Computed values

In experiments on Tl (P63/mmc) at ambient pressure, the Young's modulus is 8 GPa (298 K), the C11 is 40.8 GPa (single crystal, 300 K, ultrasonic pulse-echo) and the C12 is 35.4 GPa (single crystal, 300 K, ultrasonic pulse-echo). In experiments on Tl (hexagonal, P63/mmc) at ambient pressure, the shear modulus is 2.8 GPa. GGA-PBEsol gives Tl (elemental thallium) (space group P6₃/mmc) (at 1 GPa) an electronic density of states near the Fermi level (within about 0.2 eV) of 0.399 states/eV per atom, an average vF of 11.96 10⁵ m/s, a Voigt–Reuss–Hill shear modulus of 6.87 GPa, an aggregate Young's modulus Y (VRH) of 19.56 GPa, a C11 of 46.45 GPa and a C12 of 40.35 GPa.